First-principles data

CuZn(OH)3Cl [No. 11]; r²SCAN+rVV10 and HSE06; static permittivity: 6.8
Y2CoSn3 [Cm]; DFT (PBEsol); bulk modulus: 82 GPa
YZr2Zn3 [No. 123]; DFT (r2SCAN); elastic constant (C11): 128 GPa; elastic constant (C12): 77.4 GPa; elastic constant (C13): 77.5 GPa; elastic constant (C33): 129 GPa; elastic constant (C44): 65.0 GPa; elastic constant (C66): 65.8 GPa
Ba5Ga2Al3Sn [No. 187]; DFT (r2SCAN); absorption of a small sphere in water (400 to 700 nm): 15 μm²/μm³; absorption of a small sphere in water (700 to 1350 nm): 4.5 μm²/μm³
Al4(P2S6)3 [No. 5], Va_Al center, site 2a at 0 0.35 0; hybrid DFT (HSE06) (remark: further charges may be stable); transition level above valence band (0/-1): 0.58 eV; transition level below conduction band (0/-1): 2.62 eV; transition level above valence band (-1/-2): 0.67 eV; transition level below conduction band (-1/-2): 2.54 eV; transition level above valence band (-2/-3): 1.23 eV; transition level below conduction band (-2/-3): 1.97 eV
CrPO4 [No. 62]; r²SCAN+U; volume: 10.5 Å³/atom; vs measured: CrPO4 (Imma): volume 11.74 Å³/atom (diffraction)
Zn2FeCr3O8 [No. 166]; r²SCAN+U; percent change of axes for 1 percent of volume (a): 0.34; percent change of axes for 1 percent of volume (c): 0.32
a-Si0.91Sc0.09O1.955; DFT (r2SCAN) (remark: a learned potential made the glass); formation energy: -2.945 eV/atom